r²SCAN+rVV10 run on monoclinic Ba₆AsP₂N (P2₁/c) finished: electron band mass = 0.35 m₀
r2SCAN run on monoclinic Ta₁₂NbO₃₃ (C2), (20-1) surface plane, O-terminated, with Ta (out of TaO), O, O, Ta and O beneath finished: workfunction = 3.1 eV
r2SCAN run on orthorhombic TaNb₁₂Al₃ (Pmmm) finished: elastic constant C11 = 271 GPa, elastic constant C12 = 119 GPa, elastic constant C13 = 123 GPa, elastic constant C22 = 265 GPa, elastic constant C23 = 115 GPa, elastic constant C33 = 277 GPa
r²SCAN+rVV10 run on hexagonal Ba₃SbBO₃ (P6₃/mmc) finished: bulk modulus divided by modulus of rigidity = 1.72, P-wave velocity V_P = 4.21 km/s, shear-wave speed c_s = 2.41 km/s, mean sound velocity v_m = 2.68 km/s, T_Debye = 275 K, κ_L,min = 0.60 W m⁻¹ K⁻¹
PBE run on OsSe2 (Pa-3) finished: formation energy = -0.2 eV per atom [experimental value: formation enthalpy -136 kJ/mol (powder, 298 K, torsion effusion decomposition pressures)]
r²SCAN+rVV10 run on orthorhombic TlAc₃Se₂ (Immm) finished: atomic volume = 34 Å^3/atom
r2SCAN run on half-Heusler MnNiSb, (110) surface plane, MnNiSb-terminated, with MnNiSb beneath finished: workfunction = 4.5 eV
r2SCAN run on trigonal V₃CrGa₂N₂ (P3m1) finished: principal component of the electric field gradient at the chromium site = 0.43 ×10²¹ V/m², asymmetry parameter η of the Cr EFG tensor = 0.60, size of the Cr NMR quadrupolar coupling C_Q = 1.57 MHz, frequency of the uppermost Cr NQR line = 0.831 MHz
r2SCAN run on Li2BeGeSe4 (I-4) finished: E above hull = 0.0 meV atom⁻¹, crystal binding energy relative to isolated atoms = 3.55 eV per atom, mass density = 3.95 g/cm3
r²SCAN+U run on rhombohedral MnWO₃ (R-3) finished: E above hull = 140 meV atom⁻¹, mass density = 8.10 g/cm3
HSE06 with spin–orbit coupling run on monoclinic tin selenohypodiphosphate (P2₁/c) finished: intrinsic thermopower along the most conductive direction at 900 K = -650 uV/K, undoped Seebeck coefficient along the second-best conducting direction at 900 K = 136 uV/K, Seebeck coefficient α without doping (third most conductive axis, T = 900 K) = -462 uV/K
HSE06 run on monoclinic hafnium oxide, Ti_Hf-C_O associate (remark: some electrons of C_O–Ti_Hf(-3) may be the host's own; shallow levels aren't counted) finished: lowest stable net charge = -3 e